Values from experiment

ZnV2O4 (Fd-3m, give or take 2, in the slightly tetragonal phase below 51 K, by magnetic susceptibility, on a polycrystal) by measurement -> Néel temperature 40 K
CePd2As2 (I4/mmm, by magnetic susceptibility, on a single crystal) by measurement -> Néel temperature 14.7 K
Ce3Cd2As6 (C2/m, by specific heat, on a single crystal) by measurement -> Néel temperature 4 K